Y6In3O2 (space group I4/mmm), ε_biax = +0.8% in the (001) plane by HISS => V/N 24.8 A^3/atom
cubic KMnF3 by r2SCAN+D4 => V/N 14.6 A^3/atom [measured: volume 14.65 Å³/atom (293 K, diffraction)]